1. Li₂HfI₆ in P3̄1m: r²SCAN+rVV10 atomic volume 33.9 Å3/atom
2. Ti₃VO₆ in C2: r²SCAN+U+rVV10 (remark: the magnetic order is undecided) magnetization M 0.00 μ_B/atom
3. Li2ZnZrO4 in I-4m2: DFT-r2SCAN crystal density 4.91 g/cm3, decomposition energy ΔEd (compound minus competing phases) 46 meV atom⁻¹, cohesive energy per atom 5.29 eV/atom
4. lanthanum sulfide (La₂S₃) in P3̄m1: PET-OMAD-S (machine-learned potential) atomic volume 26.1 Å3/atom; vs experiment: La2S3 (Pnma): volume 25.78 Å³/atom (diffraction)
5. ordered Na₀.₅Li₀.₅BeAs in P6₃/mmc: DFT-r2SCAN atomic volume 17.2 Å3/atom
6. K₂TiMoO₆ in P4mm: DFT-r2SCAN magnetization M 0.00 μ_B/atom
7. LuAgF4 in Cm: DFT-HSE06 atomic volume 12.8 Å3/atom
8. GaBAsSb in R3m: DFT-PBE (remark: doubtful) me* 0.32 m_0
9. BaLaIn2 in Cmmm: PBEsol with the coupling to phonons electronic heat capacity coefficient γel 11.16 mJ/(mol K²)
10. ordered PdIn₀.₅Al₀.₅ in Fm3̄m, wavelength: 633, thickness: 10: DFT-PBEsol smallest principal plasma frequency ħω_p 8.05 eV, Ep,mid/Ep,max of the three principal plasma energies 1, width of the energy window where the principal components of Re ε differ in sign 0.00 eV, polarization contrast in reflectance at 633 nm 0 points
11. alpha-sodium antimony disulfide, temperature: 300, bands: hse06, carriers: holes, doping: 19: AMSET (r²SCAN's bands fitted to HSE06's, with spin-orbit coupling) μp at 300 K from AMSET 43 cm²/Vs, second-best-axis μp at 300 K computed with AMSET 49 cm²/Vs, fraction of hole scattering due to polar phonons in the pure crystal at 300 K 98 %, intrinsic hole–polar-phonon scattering rate at 300 K 99.8 per ps, hole mobility at p = 10¹⁹ cm⁻³ and 300 K (AMSET) 64 cm²/Vs, AMSET-predicted p-type electrical conductivity at a carrier density of 10¹⁹ cm⁻³ and T = 300 K 102 S/cm
12. YSb₂Te in P4/nmm: r²SCAN+rVV10 crystal density 6.64 g/cm3, decomposition energy ΔEd (compound minus competing phases) 159 meV atom⁻¹, cohesive energy per atom 3.94 eV/atom, DOS(EF) 0.58 per eV per atom
13. BGa2AlN4 in P-42m: PBE+SOC me* 0.29 m_0
14. WMo3Te8 in Imm2, -1.5% biaxial strain in the (010) plane: DFT (LDA) computed direct band gap 0.849 eV
15. Ba₂PdThO₆ in Fm3̄m: DFT-HSE06 computed minimum vertical gap between the valence and conduction bands 3.66 eV, crystal density 7.73 g/cm3
16. K₂UTcO₆ in P4/mmm: DFT-r2SCAN atomic volume 13.9 Å3/atom
17. wurtzite aluminum phosphide in P6₃mc: DFT-PBE me* 0.33 m_0
18. WMoCSi in P3m1: DFT-PBE average DOS within approximately ±0.2 eV of the Fermi level 0.351 states/eV per atom, avg. Fermi velocity vF 4.286 10⁵ m/s
19. Ba₄Cu₃MoO₁₂ in C2/m: DFT-r2SCAN crystal density 6.45 g/cm3, decomposition energy ΔEd (compound minus competing phases) 60 meV atom⁻¹, cohesive energy per atom 4.96 eV/atom
20. Ba₂CeZrO₆ in C2/m: DFT-r2SCAN heat of formation -3.50 eV/atom
21. Y₅Ir₆Ga₆ in Im3̄m, spin-paired calculation: DFT-r2SCAN bulk modulus B 126 GPa
22. rock-salt hafnium nitride in Fm3̄m, uniaxial strain ∥ [001]: +3%: DFT-PBEsol resistivity ρ at 300 K 12.8 uOhm cm; vs experiment: unstrained HfN (rock-salt, Fm-3m): resistivity 33 μΩ cm (bulk, approximate)
23. WMoSe2S2 in P-6m2, 2 + 2 superlattice: PBE+D3(BJ) crystal density 7.495 g/cm3, mean NN distance 2.468 angstrom, a-axis lattice constant 3.211 angstrom, c 12.45 angstrom, average nearest-neighbor distance around S (CN = 3) 2.420 angstrom, average nearest-neighbor distance around Se (CN = 3) 2.515 angstrom
24. Ag2ZnSiS4 in Pc: DFT-HSE06 computed energy band gap 2.96 eV; vs experiment: optical gap 3.28 eV (at an unstated temperature, by diffuse reflectance spectroscopy)